DFT results

CuAu-I-type MnPd (101) surface, terminated by MnPd over MnPd by r2SCAN meta-GGA -> displacement of surface manganese atoms away from the middle of the slab 0.03 Å, displacement of surface palladium atoms away from the middle of the slab -0.06 Å
SrZnB2O5 (C2, #5) by HSE06 hybrid DFT -> theoretical direct band gap 6.06 eV, theoretical fundamental gap including spin–orbit effects 5.53 eV
thallium yttrium gallium bromide Tl2YGaBr6 (R3, #146) by r2SCAN+rVV10 -> ΔE_hull 82 meV/atom, cohesive energy Ec 3.41 eV/atom, D_calc 5.04 g cm⁻³, formation energy E_f calculated with spin–orbit coupling (SOC) -1.279 eV/atom
C32H34B2N4O4 (P-1) by r2SCAN+rVV10 -> ΔE_hull 167 meV/atom, cohesive energy Ec 5.07 eV/atom, D_calc 1.35 g cm⁻³
Cd4TeSe2S (I-42m), Te vacancy by HSE06 hybrid DFT (remark: further charges may be stable) -> E(+2/0) - E_VBM 1.23 eV, E_CBM - E(+2/0) 0.32 eV
SiO2 (P213, #198) by r2SCAN0 -> theoretical direct band gap 8.67 eV, D_calc 2.22 g cm⁻³, energy above the convex hull of competing phases 8 meV/atom; vs experiment: SiO2 (P42/mnm): optical gap 8.75 eV (single crystal, 290 K, optical absorption threshold); SiO2 (amorphous, fused quartz fiber): density 2.2 g/cm³
RbBaTa2Nb3O9 (P4mm, #99) by r2SCAN meta-GGA -> E_f -2.73 eV/atom
Mn-Fe-Zn compound MnFeZn4 (P4/mmm, #123) by r2SCAN meta-GGA -> d ln μ/d ln V of the magnetic moment μ 0.75, B 101 GPa
CsAgBr2F (I4/mmm) by r2SCAN meta-GGA -> mean atomic volume 28.4 Å³ per atom
silver manganese titanium sulfide Ag3Mn3TiS8 (R-3m, #166) by r2SCAN + spin-orbit coupling -> m_orb(Ag) for M ∥ c 0.008 μB, m_orb(Ti) for M ∥ c -0.005 μB, local orbital moment on Ag for spin quantisation along the a axis 0.012 μB, local orbital moment on Ti for spin quantisation along the a axis -0.006 μB
RbBe2P3O10 (C2/c, #15), 300 K by r2SCAN meta-GGA -> a-axis lattice thermal conductivity 3.2 W/m-K, κL along b 2.2 W/m-K, lattice thermal conductivity along [001] 1.9 W/m-K
Cs3Re2OF10 (I4/mmm, #139) by r2SCAN meta-GGA -> O quadrupolar coupling magnitude 2.64 MHz, maximum oxygen nuclear quadrupole resonance (NQR) frequency 0.788 MHz
Ta-Mo compound TaMo (Fd-3m, #227) by HSE06 hybrid DFT -> density of electronic states g(E) within roughly 0.2 eV on either side of the Fermi level 0.647 states/eV per atom, G_VRH 46.87 GPa, polycrystalline Young's modulus (Hill) 132.2 GPa, C11 373.2 GPa, C12 183.4 GPa, C44 27.98 GPa
barium lead tin bromide BaPbSnBr6 (P42nm, #102) by r2SCAN+rVV10 -> ΔE_hull 92 meV/atom, cohesive energy Ec 3.35 eV/atom, D_calc 4.41 g cm⁻³, formation energy E_f calculated with spin–orbit coupling (SOC) -1.352 eV/atom
Ca-La-Zn compound CaLaZn4 (F-43m, #216) by r2SCAN meta-GGA -> Vzz(Ca) 0.00 ×10²¹ V/m², Vzz(La) 0.00 ×10²¹ V/m², Vzz(Zn) 1.92 ×10²¹ V/m², ηQ(Zn) 0.00, Zn quadrupolar coupling magnitude 5.66 MHz, maximum zinc nuclear quadrupole resonance (NQR) frequency 1.70 MHz
strontium zirconium vanadium oxide SrZr7VO16 (P1, #1) by r2SCAN0 -> theoretical VBM–CBM gap 4.49 eV